{"compound": "cesium strontium zinc selenide Cs2SrZn2Se4", "space_group": "C2/m", "method": "HSE06", "theoretical band gap [eV]": 2.8}
{"compound": "MnCuZn2 intermetallic", "space_group": "P4/mmm", "method": "r2SCAN", "theoretical band gap [eV]": 0.0}
{"compound": "CaAgGaAl2", "space_group": "I4mm", "method": "HSE06", "theoretical band gap [eV]": 0.0}
{"compound": "As4 Co2 Hf2 Pd2 Zr1", "space_group": "Pm", "method": "HSE06", "theoretical band gap [eV]": 0.0}
{"compound": "ordered Hg0.5Zn0.5S", "space_group": "I-42d", "method": "r²SCANh", "theoretical band gap [eV]": 1.6}
{"compound": "NiAs-type AlAs", "system": "+2.4% biaxial strain in the (0001) plane, other dimensions held", "method": "SCAN", "theoretical band gap [eV]": 0.0, "expt.": "unstrained AlAs (F-43m): band gap 2.23 eV (4 K)"}
{"compound": "C4 F6", "space_group": "R-3m", "system": "+2% biaxial strain in the (0001) plane", "method": "HSE06+D3", "theoretical band gap [eV]": 7.7}
{"compound": "magnesium tin fluoride MgSnF6", "space_group": "R-3", "method": "vdW-DF", "theoretical band gap [eV]": 4.5}